MS-PBEl predicts that ordered Ge0.875Si0.125 (Cm) (+6.75% [100]/[010] shear strain) (remark: doubtful: the gap is so narrow that the bands may be crossed or inverted) has a calculated direct band gap of 0.236 eV.
Experimentally, TeO2 (Pbca) at ambient pressure has an optical gap of 3.7 eV (optical absorption). mBJ predicts that beta-tellurium dioxide (under 8 GPa pressure) has a calculated direct band gap of 3.086 eV.
Measurements on SnO (P4/nmm) find a smallest direct gap of 2.5 eV. rev-vdW-DF2 gives romarchite (tin monoxide) a calculated direct band gap of 2.042 eV.
PBEsol predicts that CdHg3Zn4S8 (P3m1) has a calculated direct band gap of 0.296 eV.
HISS gives Mo3S5Te (Cm) a calculated direct band gap of 2.160 eV and a hole eff. mass (directional harmonic avg.) of 0.833 m0.
HSE06 gives Al4 B1 Ga3 N8 (P3m1) a calculated direct band gap of 4.164 eV.
HSE06 gives S3 Se2 Sn4 Sr1 (Immm) a calculated direct band gap of 0.550 eV.
GW (G₀W₀@PBEsol) gives tin sesquioxide (C2/m) (biaxially strained by -2% in the (001) plane) a calculated direct band gap of 2.757 eV.
PBEsol predicts that Cs1 Rb1 S1 (F-43m) has a calculated direct band gap of 2.574 eV.
BLYP gives the (10-11) surface of Cs2Sb2Al2O7 (P-3m1) (8.7 Å film) a calculated direct band gap of 2.010 eV.
HSE06 predicts that Br6 K2 Li1 Sc1 (I4/m) (biaxially strained by +0.75% in the (001) plane) has a calculated direct band gap of 4.548 eV, a total energy per atom referenced to zero strain of 0.237 meV/atom and a mean in-plane normal stress in the tension-positive convention of 0.179 GPa.
Measurements on unstrained AgGaTe2 (I-42d) find a band gap of 1.32 eV. HSE06 gives AgGaTe2 (I-42d) (-0.5% uniaxial strain along [110]) a calculated direct band gap of 1.194 eV, a hole eff. mass (directional harmonic avg.) of 0.212 m0, a total energy per atom referenced to zero strain of 0.128 meV/atom and an axial stress under uniaxial loading (tensile positive) of -0.251 GPa.
revPBE0 gives Cd2 S3 Zn1 (P3m1) a calculated direct band gap of 3.128 eV.
HSE06 gives As3 Be1 Cd1 Sb1 Sn2 (Cm) (biaxially strained by -1.2% in the (001) plane) (remark: doubtful: the gap is so narrow that the bands may be crossed or inverted) a calculated direct band gap of 0.382 eV.
In the lab, In0.5Al0.5P (alloy, F-43m) shows a smallest direct gap of 2.61 eV (film, 6e+17 carriers per cm³, p-type cladding layer in laser structure, photoreflectance). PBEsol predicts that ordered In0.5Al0.5P (P-4m2) (under 2 GPa pressure) has a calculated direct band gap of 1.302 eV.
WC gives indium selenide chloride (P3m1) a calculated direct band gap of 1.661 eV.
r²SCAN+D3(BJ) gives the (010) surface of Ba3 Mo1 O6 (C2/m) (film thickness 9.1 Å) (remark: doubtful: the cells may differ in a second way, such as a distortion that only some of them made, so their differences needn't come from the stated change) a calculated direct band gap of 2.096 eV.
r²SCAN+D3(BJ) gives Sb5 Sc1 Te9 (P3m1) a calculated direct band gap of 0.441 eV.
rev-vdW-DF2 predicts that Sn1 Te2 Zn1 (P3m1) (remark: doubtful: the gap is so narrow that the bands may be crossed or inverted) has a calculated direct band gap of 0.085 eV.
LDA gives Zr2HgI2Br2 (C2/m) (remark: doubtful: it relaxed to a cell whose proportions differ from the given one's by over 8%) a calculated direct band gap of 0.454 eV.
PBE0 gives Al2 Ga1 In1 N4 (R3m) (biaxially strained by -3.6% in the (0001) plane) a calculated direct band gap of 2.672 eV.
HSE06 gives Cd1 Cu4 S8 Sn2 Zn1 (C2) (biaxially strained by -1% in the (001) plane) a calculated direct band gap of 1.396 eV, a total energy per atom referenced to zero strain of 1.700 meV/atom and a mean in-plane normal stress in the tension-positive convention of -1.265 GPa.
HSE06+D3 gives carbon dioxide (R-3c) a calculated direct band gap of 8.463 eV and a hole eff. mass (directional harmonic avg.) of 4.889 m0.
MS0 gives Ga1 In1 N6 Y4 (Cm) a calculated direct band gap of 1.384 eV.
HISS gives Pb1 S2 Sn1 (Amm2) ((001) in-plane biaxial strain of +2%, no out-of-plane cell relaxation) (remark: doubtful: the k-points may have missed a band edge, or a crossing of bands) a calculated direct band gap of 1.946 eV.
MN12-SX gives magnesium aluminate (Imma) (cell parameters taken from MgGa2O4) a calculated direct band gap of 6.228 eV.
HSE06+D3(BJ) gives C6H2Cl2Te4 (P21/c) (remark: doubtful) a calculated direct band gap of 0.813 eV.
When GeO2 (rutile, P42/mnm) is measured, the band gap is 4.6 eV (single crystal, spectroscopic ellipsometry). HSE06 predicts that GeO2 (Cc) has a calculated direct band gap of 5.538 eV.
LDA predicts that PbSe2 (Pa-3) (+2.4% biaxial strain in the (111) plane, other dimensions held) has a calculated direct band gap of 0.540 eV.
DD-RSH-CAM gives lead orthosilicate (Pnma) (under 2.5 GPa pressure) a calculated direct band gap of 5.067 eV.
PBEsol+D3 predicts that Au2 C2 N2 O1 S1 (Pm) has a calculated direct band gap of 1.820 eV.
r2SCAN predicts that davemaoite (calcium metasilicate) (Pm-3m) (under 6 GPa pressure) has a calculated direct band gap of 6.265 eV.